| Compound | Space group | Case | Functional | Remark | Result | experiment |
|---|---|---|---|---|---|---|
| ScMgAu2Si2 (scandium magnesium gold silicide) | P-6m2, #187 | - | DFT (r2SCAN) | - | field gradient Vzz (Sc) 0.94 ×10²¹ V/m²; field gradient's asymmetry (Sc) 0.00; quadrupole coupling size (Sc) 5.02 MHz; highest NQR line (Sc) 1.08 MHz; field gradient Vzz (Mg) 0.62 ×10²¹ V/m²; field gradient's asymmetry (Mg) 0.00 | - |
| WS2(0001) [P63/mmc] covered by FePt(101) [P4/mmm] | - | - | r²SCAN+rVV10 | this method failed a lab check: work of separation | work of separation 1.05 J/m² | - |
| C12H12CoN8O2 | P21/c, #14 | - | r²SCAN+rVV10 | - | distance to the next valence band of its spin 0.07 eV | - |
| diamond-type C(111)–Na(110) interface | - | - | r²SCAN+rVV10 | this method failed its lab check | work of separation 0.85 J/m²; work of adhesion (at most twice the metal's surface energy) 0.53 J/m²; contact angle 0 degrees | - |
| ordered Ba0.5Ca1.5Si5O3N6 | P1, #1 | - | DFT (r2SCAN) | - | static dielectric constant 11.0 | - |
| Sc7Ti2TaN10 | C2/m | (102) surface | DFT (r2SCAN) | - | surface energy 1.46 J/m² | - |
| ordered Hg0.5Zn0.5Se | P-4m2, #115 | at 300 kelvin | r²SCAN+rVV10 | - | frequency below which heat is carried (50%) 50 cm-1; frequency below which heat is carried (90%) 103 cm-1 | - |
| C20H26MnN4O12S2 | P-1, #2 | - | r²SCAN+rVV10 | - | mean electron effective mass 39.00 electron masses | - |
| TlGdMo2O8 (thallium gadolinium molybdenum oxide) | P-3m1, #164 | - | DFT (r2SCAN) | - | nearest neighbours (Mo–O) 1.72 Å; nearest neighbours (Gd–O) 2.28 Å; nearest neighbours (Tl–O) 2.97 Å | - |
| RaAsH | R3m, #160 | - | r²SCAN+rVV10 | - | mean Bader charge (Ra) 1.42 e; mean Bader charge (As) -1.05 e; mean Bader charge (H) -0.37 e | - |
| SiS2 | P21/c, #14 | - | r²SCAN+D4 | - | volume 23.1 Å³ per atom | SiS2 (I-42d): volume = 21.34 Å³/atom (diffraction) |
| NaErPO4F | C2/m, #12 | - | r²SCAN shifted to the HSE06 gap | - | refractive index at long wavelengths 1.64; electronic permittivity 2.69; refractive index at 589 nm 1.65; birefringence at long wavelengths 0.022; birefringence at 589 nm 0.023; Abbe number 77 | - |
| Ga5P3Te2S | Pmm2 | - | r²SCAN+SOC | - | valence spin splitting 0.00 meV; valence spin splitting coefficient α 0.19 eV Å; conduction spin splitting 0.00 meV; conduction spin splitting coefficient α 0.20 eV Å | - |
| glassy Si20.1B17.1O56.5N6.3 | - | - | r²SCAN+rVV10 | a learned potential made the glass | electronic dielectric constant 2.22; static dielectric constant 3.82 | - |
| VRhAs | Pnma | - | DFT (r2SCAN) | - | bulk modulus 170 GPa | - |
| amorphous Sb28Ge22Si20Te30 | - | - | r²SCAN+rVV10 | a learned potential made the glass; its conductivities tend to be high | Cahill-Pohl minimum thermal conductivity at 300 K 0.36 W/(m K); Cahill-Pohl minimum thermal conductivity at high temperature 0.37 W/(m K); longitudinal speed of sound 2.97 km/s; transverse speed of sound 1.69 km/s | - |